Calculated properties

Formula & Symmetry & System & Method & Remark & Result & experiment \\
\hline
GaIr₅Ta₄ & Pmmm & - & r²SCAN & - & plasma frequency 5.86 eV; rms Fermi velocity 5.62 ×10⁵ m/s; resistivity times mean free path 8.84 ×10⁻¹⁶ Ω m²; lowest plasma frequency 3.42 eV; highest plasma frequency 7.13 eV; resistivity times mean free path along best axis 5.89 ×10⁻¹⁶ Ω m² & - \\
Ga₆RhCa₂ & C2/m & - & r²SCAN & - & plasma frequency 3.66 eV; rms Fermi velocity 6.28 ×10⁵ m/s; resistivity times mean free path 24.6 ×10⁻¹⁶ Ω m²; lowest plasma frequency 3.27 eV; highest plasma frequency 3.93 eV; resistivity times mean free path along best axis 22.1 ×10⁻¹⁶ Ω m² & - \\
SnCaSiO₅ & C2/c & - & SCAN & - & computed band gap 4.22 eV & - \\
CuRe2O8·4H2O & P-1 & - & r2SCAN+rVV10 & - & energy above hull 0.0 meV/atom; cohesive energy 4.49 eV/atom; density 4.24 g/cm³; formation energy with spin-orbit coupling -1.308 eV/atom & Cu(ReO4)2(H2O)4 (phase not stated): density 3.73 g/cm³ \\
RuNa₃Br₇ & Cm & - & r2SCAN+rVV10 & - & nearest neighbours (Ru–Br) 2.47 Å; nearest neighbours (Na–Br) 2.73 Å & - \\
Al₂InAs₃ & Cc & C on the As site, site at 0.13 0.26 0.87, multiplicity 4, Wyckoff letter a & HSE & - & transition level above valence band (0/-1) 0.04 eV; transition level below conduction band (0/-1) 1.99 eV & - \\
Cmcm SnSe(010) on Pm-3m BaZrO3(100), fit 2 & - & - & r2SCAN+rVV10 & - & work of separation 0.576 J/m²; shortest distance across 2.17 Å; interface dipole 0.622 eV & - \\
Y (0001)–single-layer WSi₂N₄ interface & - & - & r2SCAN+rVV10 with HSE06 band edges & the sheet didn't stay whole; this method failed a lab check: a barrier's change between two contacts, against spectra & electron barrier 1.10 eV; hole barrier 1.60 eV & - \\
PdUAs₂ & P4/nmm & - & mBEEF & - & density of states within about 0.4 eV of the Fermi level 1.399 states/eV per atom; largest spin moment on one atom 1.780 μB & ordered moment 1.69 μB (for U, 8.7 K, neutron diffraction) \\
Bi₃Y₆SbSe₂ & C2/m & 121Sb Mössbauer effect & r2SCAN+rVV10 & - & isomer shift against InSb (Sb) 1.66 mm/s; quadrupole coupling (Sb) 1.37 mm/s; field gradient Vzz (Sb) -3.12 ×10²¹ V/m²; field gradient's asymmetry (Sb) 0.15 & - \\
Sr2MgRuSi2 & P4/nmm & - & r²SCAN & - & net moment 0.00 μB/atom & - \\
BaTlF₅ & Pnma & - & r2SCAN+rVV10 & - & energy of formation -3.03 eV/atom & - \\